{"compound": "Sc₃InAl₂N₆", "space_group": "Amm2, no. 38", "system": "-1.2% uniaxial strain parallel to [010]", "method": "DFT (PBEsol)", "V/N [Å3/atom]": 10.5}
{"compound": "ScTaS₄", "space_group": "C2/m, no. 12", "method": "r2SCAN+rVV10", "V/N [Å3/atom]": 21.2}
{"compound": "rhombohedral WS₂", "method": "rVV10", "V/N [Å3/atom]": 18.6, "lab value": "volume 17.74 Å³/atom (diffraction)"}
{"compound": "Cs₂YCu₃F₁₂", "space_group": "C2/m, no. 12", "method": "r2SCAN meta-GGA", "V/N [Å3/atom]": 16.1}
{"compound": "C₇H₅IO", "space_group": "P2₁/c, no. 14", "method": "r2SCAN+rVV10", "V/N [Å3/atom]": 11.9}
{"compound": "Rb₃PuBr₆", "space_group": "P2₁/c, no. 14", "method": "r2SCAN+U", "V/N [Å3/atom]": 40.7}
{"compound": "Mg₆AsPN₂", "space_group": "Pmn2₁, no. 31", "method": "r2SCAN+rVV10", "V/N [Å3/atom]": 14.6}
{"compound": "Rb₂HgGeSe₄", "space_group": "I-4, no. 82", "method": "r2SCAN meta-GGA", "V/N [Å3/atom]": 32.5}
{"compound": "LiPbBiF8", "space_group": "I-4", "method": "r2SCAN meta-GGA", "V/N [Å3/atom]": 13.6}
{"compound": "SrAuBi", "space_group": "P-6m2, no. 187", "method": "PET-MAD-S 1.6 (machine-learned potential)", "V/N [Å3/atom]": 30.3, "lab value": "SrAuBi (P63/mmc): volume 28.80 Å³/atom (diffraction)"}
{"compound": "InAl₄N₄As", "space_group": "I-4, no. 82", "method": "HSE06 hybrid DFT", "V/N [Å3/atom]": 13.2}
{"compound": "Li2TeCl6", "space_group": "P-31m", "system": "+4.5% uniaxial strain along [1-100]", "method": "PBEsol+D3(BJ)", "V/N [Å3/atom]": 21.8}